Simulation summary

According to DFT (r2SCAN), BaCO3 (R3m) (T/K = 300) has a cubic-to-harmonic force ratio in percent at classical thermal displacements of 12. According to HSE06 + spin-orbit coupling, hole carriers in ordered W0.5Mo0.5S2 (Cmm2) has a max. power factor/τ (T = 300 K) of 3.9 ×10¹⁰ W/(m K² s), a max. power factor/τ (T = 600 K) of 13 ×10¹⁰ W/(m K² s) and a max. power factor/τ (T = 900 K) of 27 ×10¹⁰ W/(m K² s). At the DFT (r2SCAN) level, Dy2CoGe2 (C2/m) shows a minimum Co–Ge interatomic distance of 2.37 Å and a minimum Dy–Ge interatomic distance of 2.89 Å. According to DFT (r2SCAN), Sc (R-3m) has a bulk modulus B_0 of 56 GPa. In experiments on Sc (α, hcp, P63/mmc), the bulk modulus is 56.7 GPa (300 K). According to r2SCAN+rVV10, BaAl4Te7 (Pmn2_1) has a valence-band separation E_v1 − E_v2 of 0.00 eV. According to DFT (r2SCAN), MgC2 (P4_2/mnm) has a lowest q = 0 optical phonon frequency ν_opt (minus sign if imaginary) of -109.7 cm-1, a relative permittivity ε_r (electronic contribution, averaged over directions) of 3.908, an orientationally averaged refractive index in the long-wavelength limit of 1.977 and a birefringence n_∥ − n_⊥ relative to the optic axis of -0.157. At the DFT (r2SCAN) level, AgCu2PS4 (Pmn2_1) shows a per cent change in a-axis length for a unit-cell volume change of 1 per cent of 0.34, a percent change in lattice parameter b per 1% change in volume of 0.39 and a percent change in lattice parameter c per 1% change in volume of 0.28. At the r2SCAN+rVV10 level, Ba2AuSb (Fm-3m) (at 300 K) shows a Λ_median of heat-carrying phonons of 3.0 nm, a median group velocity of heat-carrying phonons of 1.4 km s⁻¹ and a median lifetime of heat-carrying phonons of 2.4 ps. According to DFT (PBEsol), Ti2ZnSn (P4/mmm) has a lowest q = 0 optical phonon frequency ν_opt (minus sign if imaginary) of 150.4 cm-1. At the r2SCAN, with independent particles level, Bi2Nb10O7 (I4/mmm) shows a k (film, λ = 193 nm) of 2.21, a film n at 193 nm of 1.69 and an absorber thickness for OD = 3 at λ = 193 nm of 49 nm. At the DFT (r2SCAN) level, YPd5Ga2 (Immm) shows an optical absorption per unit volume of a small spherical particle in water between 400 and 700 nm of 17 μm²/μm³ and an optical absorption per unit volume of a small spherical particle in water between 700 and 1350 nm of 4.6 μm²/μm³. According to hybrid DFT (HSE06), the (110) surface of Sm2(CN2)3 (C2/m) (outermost layer CN2, subsurface Sm, from the bulk band edges) (remark: 4f levels left out) has a surface electron affinity of 2.78 eV. At the r2SCAN+U+rVV10 level, RbMgMoCl6 (P312) shows an in-plane (ab) hole effective mass of 9.0 m_0 and an effective hole mass along the crystallographic c axis of 9.1 m_0. At the Boltzmann equation in r2SCAN+rVV10 level, Bi2SeS2 (Pnma) shows a wave-like tunneling fraction of the lattice thermal conductivity at 300 K from the Boltzmann transport equation with r2SCAN of 14.90 %, a mean relative phonon linewidth at 300 K (BTE, r2SCAN) of 4.07 % and a Tr(κ_L)/3 at 300 K from DFT (r2SCAN) and the Boltzmann transport equation of 1.21 W/(m·K). Experimentally, it has a thermal conductivity of 0.72 W/(m K) (polycrystal, 98% dense, 295 K, less the electrons' part, laser flash). At the DFT (r2SCAN) level, the (30-31) surface of TcMnOs6 (P-6m2) shows a surface energy σ of 3.42 J/m2. According to r2SCAN+rVV10, C7H8CdN4O5S (P21) has an average partial charge on cadmium by Bader partitioning of 1.40 e, an average partial charge on carbon by Bader partitioning of 0.51 e, an average partial charge on oxygen by Bader partitioning of -1.38 e, an average partial charge on nitrogen by Bader partitioning of -1.07 e, an average partial charge on hydrogen by Bader partitioning of 0.27 e and an average partial charge on sulfur by Bader partitioning of 4.06 e.